{"formula": "IrFe7", "sg": "Im-3m", "xc": "DFT-r2SCAN", "theoretical band-gap energy [eV]": 0.0}
{"formula": "cubic Sn2K2O3", "xc": "DFT-r2SCAN", "mass density [g/cm³]": 4.13, "ΔE vs. competing phases [meV/atom]": -56, "cohesive energy [eV/atom]": 3.98, "lab value": "Sn2K2O3 (rhombohedral, R-3m): density = 3.98 g/cm³"}
{"formula": "Al2Ti", "sg": "Cmcm", "xc": "DFT-PBEsol", "Debye temperature from elastic constants [K]": 563.2}
{"formula": "wurtzite indium mononitride", "sg": "P63mc", "case": "at 3 GPa", "xc": "PET-OMAD-S (machine-learned potential)", "cell volume per atom [Å^3/atom]": 15, "lab value": "InN (P63mc) at ambient pressure: volume = 15.39 Å³/atom (diffraction)"}
{"formula": "AlSrSiH", "sg": "P3m1", "xc": "DFT-PBEsol", "index of refraction from the PBEsol high-frequency dielectric constant": 3.88, "energy of the lowest phonon connecting the band edges [meV]": 10.7}
{"formula": "TiHfSb", "sg": "I4/mmm", "xc": "r²SCAN+rVV10", "magnetic moment per atom [μB/atom]": 0.0}
{"formula": "GaBP2", "sg": "P3m1", "case": "+2% biaxial strain in the (0001) plane, other dimensions held", "xc": "DFT-PBEsol", "strain-induced change in total energy [meV/atom]": 9.453, "average of the two in-plane principal stresses (tension taken as positive) [GPa]": 4.994}
{"formula": "ordered Cs0.5Na0.5AcO2", "sg": "P3m1", "xc": "GW (G0W0@r²SCAN)", "theoretical band-gap energy [eV]": 5.1}
{"formula": "ordered PbSe0.5S0.5", "sg": "P4/mmm", "xc": "DFT (LDA)", "cell volume per atom [Å^3/atom]": 26}
{"formula": "Lu2TlAsSe2", "sg": "P-3m1", "xc": "DFT-r2SCAN", "electronic part of the relative permittivity at the r²SCAN level": 9.38}
{"formula": "HgBiI5", "sg": "P4/n", "xc": "r²SCAN+rVV10", "theoretical band-gap energy [eV]": 1.3}
{"formula": "PaRbCl6", "sg": "R-3", "xc": "DFT-HSE06", "theoretical minimum direct band gap [eV]": 4.28}